DFT results

With r2SCAN, we obtain for PtAl5 [P-3m1] a lowest zone-center optical phonon frequency (negative if imaginary) of 75.40 cm^-1.
With PET-OMat-S+D3(BJ) (machine-learned potential), we obtain for 3R-AgInO2 a lowest zone-center optical phonon frequency (negative if imaginary) of 77.63 cm^-1.
Calculations on Ir3ZnGa2 [P4/mmm] with PBEsol yield a lowest zone-center optical phonon frequency (negative if imaginary) of 64.40 cm^-1.
With MACE-MPA-0+D3(BJ) (machine-learned potential), we obtain for KZn4P2As [P4/mmm] a lowest zone-center optical phonon frequency (negative if imaginary) of 56.13 cm^-1.
Calculations on TeO2 [Fdd2] (+1% biaxial strain in the (001) plane) with PBEsol yield a lowest zone-center optical phonon frequency (negative if imaginary) of 137.4 cm^-1, a one-third of the trace of the high-frequency dielectric tensor of 5.062 and an isotropically averaged refractive index n(λ → ∞) of 2.250. When unstrained TeO2 (alpha, tetragonal paratellurite, P41212) is measured, the electronic permittivity is 5.38 (single crystal, along c, 300 K, FT-IR reflectance). When unstrained TeO2 (phase not stated) is measured, the refractive index is 2.26 (single crystal, at 630 nm, anomalous Bragg diffraction geometry).
With MEAM (force field), we obtain for VPd7 [I4/mmm] (+1% uniaxial strain along [110]) a lowest zone-center optical phonon frequency (negative if imaginary) of 100.9 cm^-1.
With PBEsol, we obtain for MnAlSi [I4/mmm] (on the lattice of MnGaSi) a lowest zone-center optical phonon frequency (negative if imaginary) of 122.8 cm^-1.
Calculations on CoCuSn2 [P-6m2] with PET-OMat-S (machine-learned potential) yield a lowest zone-center optical phonon frequency (negative if imaginary) of 72.46 cm^-1.
With PBEsol, we obtain for RbLiSe [P-6m2] a lowest zone-center optical phonon frequency (negative if imaginary) of 83.28 cm^-1, a direction-averaged lattice contribution to the thermal conductivity at room temperature of 2.233 W/m-K, an in-plane (⊥ c) lattice thermal conductivity at room temperature of 2.532 W/m-K, a c-axis lattice thermal conductivity at room temperature of 1.636 W/m-K, a mean phonon thermal conductivity κph at room temperature, excluding phonon-isotope scattering of 2.317 W/m-K and a one-third of the trace of the high-frequency dielectric tensor of 4.013.
Calculations on SnSi7 [Pmm2] (under 1.5 GPa pressure) with r2SCAN yield a lowest zone-center optical phonon frequency (negative if imaginary) of 85.38 cm^-1, a direction-averaged lattice contribution to the thermal conductivity at room temperature of 45.77 W/m-K and a mean phonon thermal conductivity κph at room temperature, excluding phonon-isotope scattering of 49.66 W/m-K.
Calculations on Pt2AuZn3 [P4/mmm] (at 3 GPa) with r2SCAN yield a lowest zone-center optical phonon frequency (negative if imaginary) of 46.89 cm^-1.
With r2SCAN, we obtain for In3AlAs2Sb2 [P3m1] a lowest zone-center optical phonon frequency (negative if imaginary) of 28.75 cm^-1, a direction-averaged lattice contribution to the thermal conductivity at room temperature of 9.122 W/m-K, an in-plane (⊥ c) lattice thermal conductivity at room temperature of 10.30 W/m-K and a mean phonon thermal conductivity κph at room temperature, excluding phonon-isotope scattering of 9.147 W/m-K.
Calculations on NiAs-type NbS with vdW-DF3-opt1 yield a lowest zone-center optical phonon frequency (negative if imaginary) of 151.0 cm^-1.
With r2SCAN, we obtain for Cr7Ge [Pm-3] (under biaxial strain of -0.5% in the (001) plane) a lowest zone-center optical phonon frequency (negative if imaginary) of 161.8 cm^-1.
Calculations on HfAuMg2 [F-43m] with vdW-DF3-opt2 yield a lowest zone-center optical phonon frequency (negative if imaginary) of 86.84 cm^-1.
Calculations on Y3CuSnS7 [P63] with r2SCAN yield a lowest zone-center optical phonon frequency (negative if imaginary) of 45.58 cm^-1, a one-third of the trace of the high-frequency dielectric tensor of 7.068 and an isotropically averaged refractive index n(λ → ∞) of 2.659.
With PBEsol, we obtain for Mn2Ge [P63/mmc] (under biaxial strain of +1% in the (0001) plane) a lowest zone-center optical phonon frequency (negative if imaginary) of 34.72 cm^-1.
With LDA, we obtain for TiZnAl [P-6m2] (cell parameters taken from TiZnGa) a lowest zone-center optical phonon frequency (negative if imaginary) of 115.0 cm^-1.
Calculations on HfZrSnN [P-6m2] with PBEsol yield a lowest zone-center optical phonon frequency (negative if imaginary) of 59.46 cm^-1, a phonon resistivity ρph perpendicular to c at room temperature of 12.26 μΩ-cm, a ρc (phonon-limited, 300 K) of 43.89 μΩ-cm, a total EPC strength λ of 0.419 and an electron mean free path at room temperature of 7.989 nm.
With r2SCAN, we obtain for Ba2LaTaS6 [R-3] a lowest zone-center optical phonon frequency (negative if imaginary) of 41.04 cm^-1, a one-third of the trace of the high-frequency dielectric tensor of 7.196 and an isotropically averaged refractive index n(λ → ∞) of 2.683.
With HSE06, we obtain for WPd3 [I4/mmm] (under 2.5 GPa pressure) a lowest zone-center optical phonon frequency (negative if imaginary) of 122.7 cm^-1.
Calculations on Ga3YN4 [R3m] with r2SCAN yield a lowest zone-center optical phonon frequency (negative if imaginary) of 42.27 cm^-1, a one-third of the trace of the high-frequency dielectric tensor of 6.298 and an isotropically averaged refractive index n(λ → ∞) of 2.510.
Calculations on Rb2SnH6 [P-3m1] (cell parameters taken from K2SnH6) with HSE06 yield a lowest zone-center optical phonon frequency (negative if imaginary) of 80.17 cm^-1.
With rVV10, we obtain for BiSbAlS4Cl [Cm] (cell parameters taken from BiSbAlS4Br) a lowest zone-center optical phonon frequency (negative if imaginary) of 43.87 cm^-1.